Computed values

GGA-PBEsol run on tetragonal AgCa2In (space group P4/mmm) finished: average volume per atom = 25.8 Å³ per atom
r²SCAN run on rhombohedral AsNdOZn (space group R-3m) finished: average volume per atom = 18.8 Å³ per atom
r²SCAN run on ThO2 (space group Fm-3m) finished: average volume per atom = 14.7 Å³ per atom; vs measured: volume = 14.63 Å³/atom (diffraction)
r2SCAN+rVV10 run on orthorhombic AlCdCsTe3 (space group C222_1) finished: average volume per atom = 37.8 Å³ per atom
r²SCAN run on TaNb2MoW2 (space group C2/m) finished: average volume per atom = 16.7 Å³ per atom
PET-OMAD-S (machine-learned potential) run on Ga2Al4P5As (space group P3m1) finished: average volume per atom = 20.7 Å³ per atom
PET-OMat-S (machine-learned potential) run on tetragonal Ir2Pt2W (space group P4/n), superlattice with a 2 + 2 repeat finished: average volume per atom = 15.2 Å³ per atom
r2SCAN+U run on HfW2O8 (space group P213) finished: average volume per atom = 17.6 Å³ per atom
rVV10 run on TaSn4S6Se4 (space group P3m1) finished: average volume per atom = 24.2 Å³ per atom
r2SCAN+rVV10 run on rhombohedral FNbO4Se (space group R3) finished: average volume per atom = 18.0 Å³ per atom
LDA+U run on monoclinic HfN4Zn2Zr (space group P2/m) finished: average volume per atom = 10.4 Å³ per atom
vdW-DF-cx+U run on MgAgAs-type ErPdSb finished: average volume per atom = 22.8 Å³ per atom
r2SCAN+rVV10 run on Sr2CaAu (space group P4mm) finished: average volume per atom = 36.6 Å³ per atom
r2SCAN+rVV10 run on Sr3AlSb3 (space group Cmce) finished: average volume per atom = 34.1 Å³ per atom
HSE run on monoclinic CsIr3Rb2Se6 (space group Cm) finished: average volume per atom = 24.5 Å³ per atom
PET-OMAD-S (machine-learned potential) run on hexagonal Au3CaCu2 (space group P6/mmm) finished: average volume per atom = 18.0 Å³ per atom